Calculated properties

We ran r²SCAN+rVV10+SOC on rhombohedral PbBi₂S₄ [R-3m, no. 166] and found that its volume is 26 Å³/atom. As measured, PbBi2S4 (Pnma) has a volume of 25.19 Å³/atom (diffraction).
When ZrSi on InP(001) is calculated with r²SCAN with HSE06 band edges (remark: this method failed a lab check: a barrier's change between two contacts on one III–V crystal; this method failed a lab check: a barrier's change between two nitrides or other such compounds on Si or Ge), the electron barrier is 0.349 eV and the hole barrier is 0.987 eV.
When orthorhombic FeCo₂SiGe [Pmma, no. 51] is calculated with PBEsol, the mean distance from Si to its 6 nearest neighbours is 2.400 Å.
When hexagonal VPtSi [P6₃/mmc, no. 194] is calculated with r2SCAN, the states at Fermi level with spin-orbit coupling is 0.50 per eV per atom and the cohesive energy with spin-orbit coupling is 5.50 eV/atom.
When hexagonal Sc₃YN₂ [P6₃/mmc, no. 194] (-1.2% biaxial strain in the (0001) plane) is calculated with PBEsol, the density of states within about 0.4 eV of the Fermi level is 0.684 states/eV per atom, the energy relative to the unstrained cell is 4.158 meV/atom and the mean in-plane stress, positive in tension is -3.495 GPa.
We ran r2SCAN on Ba3Mg4Zn4 [Immm] and found that its elastic constant (C44) is 7.4 GPa, its elastic constant (C55) is 7.1 GPa and its elastic constant (C66) is 28.0 GPa.
When a substitutional Zr impurity at the Zn site (ZrZn) in ZnSe is calculated with HSE06 (remark: further charges may be stable), the transition level above valence band (+2/+1) is 1.35 eV, the transition level below conduction band (+2/+1) is 1.06 eV, the transition level above valence band (+1/0) is 2.27 eV and the transition level below conduction band (+1/0) is 0.15 eV.
We ran HSE06 on CdAg3 [P-6m2] (remark: doubtful) and found that its mean Fermi velocity is 13.84 10⁵ m/s.
We ran PET-OMat-S (machine-learned potential) on hexagonal HfTi₆In [P-6m2, no. 187] and found that its bulk modulus is 95 GPa.
We ran r2SCAN on orthorhombic Cu₅Sn [Cmmm, no. 65] and found that its width of hyperbolic range is 0.00 eV and its mean interband ε2 from 800 to 2500 nm is 20.
We ran r2SCAN on orthorhombic YSc₂Se₄ [Cmcm, no. 63] and found that its resistivity times mean free path along worst axis is 69.4 ×10⁻¹⁶ Ω m².
When rhombohedral KNa₂VBr₆ [R3, no. 146] is calculated with r²SCAN+U+rVV10 shifted to the HSE06 gap, the refractive index at 589 nm (across c) is 1.83 and the refractive index at 589 nm (along c) is 1.84.